Calculated properties

crystal; space group; system; experiment; theory; remark; result
zircon-type bismuth vanadium tetraoxide; -; vacant O site; -; HSE; further charges may be stable; "double donor level (2+/+) above Ev 2.51 eV; double donor level (2+/+) below Ec 1.24 eV; donor level (+/0) above Ev 3.48 eV; donor level (+/0) below Ec 0.27 eV"
In2 Mn2 N5 Ti4; P-3m1; -; -; r²SCAN; -; mean atomic volume 12.1 Å^3/atom
tetragonal TaMoN (001)/hexagonal MoS2 (0001) Schottky contact; -; -; -; r2SCAN+rVV10 with HSE06 band edges; this method failed a lab check: a barrier's change between two metals on one substrate; "n-SBH 0.353 eV; p-SBH 1.09 eV"
ordered Ba1.5Ca0.5Mg; P4/mmm; -; -; r²SCAN; -; "cohesion energy 1.96 eV per atom; crystallographic density Dx 3.00 g/cc"
Ir7 Lu1; Fm-3m; -; -; r²SCAN; -; "spectral bandwidth of optical hyperbolicity 0.00 eV; C* 1; L* colour parameter 88; a* value 0.00; b* component in CIE L*a*b* color space 1; smallest eigenvalue of the plasma frequency tensor 7.32 eV"
Hf1 O1 Sc2; P63/mmc; -; -; GGA-PBEsol; -; formation energy per atom -1.54 eV per atom
SrCa4Rh; Immm; -; -; r²SCAN; -; mean atomic volume 38.1 Å^3/atom
Cl1 Eu2 H3; P-3m1; -; -; r²SCAN; -; incompressibility 44 GPa
C54-titanium disilicide; -; +1.5% shear strain between [100] and [001]; -; BLYP; -; "N(E) within ~0.2 eV of EF 0.394 states/eV per atom; energy difference ΔE with respect to the unstrained lattice 0.995 meV/atom; shear stress component 1.393 GPa"
Gd3 Mo1 O7; P212121; -; -; r2SCAN+U; -; total magnetic moment per atom 0.00 μB per atom
Ba1 C1 I1 N1 O1; Pnma; -; -; r2SCAN with spin–orbit coupling; -; r2SCAN band gap with spin-orbit coupling 4.80 eV
C1 Te4 Y5; I4; -; -; r2SCAN+rVV10; -; mean imaginary dielectric constant ε₂ due to interband transitions at wavelengths of 800 to 2500 nm 6.2
alpha-NaVO3; C2/c; at 300 K; -; r²SCAN; -; cubic force at classical thermal amplitudes (% of harmonic) 16
carborundum (SiC); P3m1; +1.5% biaxial strain in the (11-20) plane; unstrained SiC (R3m): volume = 10.33 Å³/atom (diffraction); GFN1-xTB (tight binding); -; mean atomic volume 11.5 Å^3/atom
Be1 Os3 Ti4; P4/mmm; -; -; the RPA on formation and cohesion (on r2SCAN's orbitals); from hcp Ti; E_f (RPA) -0.58 eV per atom
ZrC (100)–phosphorene monolayer interface; -; -; -; r2SCAN+rVV10 with HSE06 band edges; this method failed a lab check: a barrier's change between two contacts, against spectra; "n-SBH 0.461 eV; p-SBH 1.06 eV"
Au1 Cu7 Sn8; P2/m; neutral vacant Cu site (site 2 of 5), 32-atom cell; -; GGA-PBEsol; -; N(E) within ~0.4 eV of EF 0.341 states/eV per atom
Fe1 Ir1 Nb1 Rh1; I-4m2; -; -; r²SCAN; metallic, and in good metals electrons carry most of the heat; "bulk/shear modulus ratio 2.33; vl 5.50 km s⁻¹; transverse speed of sound 2.87 km s⁻¹; vm 3.22 km s⁻¹; ΘD 393 K; theoretical minimum κL 1.1 W/mK"
Rb2NpI2Br4; C2/m; -; -; r2SCAN+rVV10; -; total magnetic moment per atom 0.00 μB per atom
Ag3 Te4 V1; P-43m; -; -; AM05; -; lowest optical phonon frequency at Γ (imaginary shown as negative) 37.56 cm-1
VS2; R3m; -1.2% uniaxial strain along [1-100]; -; r2SCAN+D3(BJ); -; "length of lattice vector a 3.144 Å; unit-cell edge length c 17.99 Å; crystallographic density Dx 3.693 g/cc; mean nearest-neighbour distance 2.340 Å; shortest bond length from S to its first coordination sphere 2.339 Å; largest S–ligand distance in the first coordination shell 2.353 Å"
C5H16Cl2O9P2Zn; P-1; -; -; r2SCAN+rVV10; -; formation energy per atom -0.90 eV per atom
Cd1 Mg2 O6 W1; R3; -; -; a hybrid's calculation of manganese's light (HSE06 ΔSCF on r2SCAN+U's structure, scaled to measurement); -; Mn²⁺ emission energy 1.616 eV
beta-zinc pyrovanadate; C2/m; O 1s photoelectron line; -; HSE; -; binding energy relative to the valence band maximum 526.78 eV